DFT results

| Formula | Space group | Theory | Remark | Result | measured |
|---|---|---|---|---|---|
| In<sub>2</sub>BP<sub>3</sub>O<sub>12</sub> | #176 | r2SCAN | - | volume 13 Å³ per atom | volume 12.42 Å³/atom (293 K, diffraction) |
| GaV<sub>2</sub>Nb | #123 | r2SCAN | The state that began with all its spins parallel has lost its moments, and lies 107 meV per spin above this order in r2SCAN, which is far less than parallel spins do in the model. So its spins don't follow the model, and none of these values can be relied on | critical temperature for antiferromagnetic order 1830 K; mean-field estimate of the ordering temperature 2280 K; Weiss temperature -1280 K; magnon bandwidth 791 meV; highest magnon speed 200 km/s | - |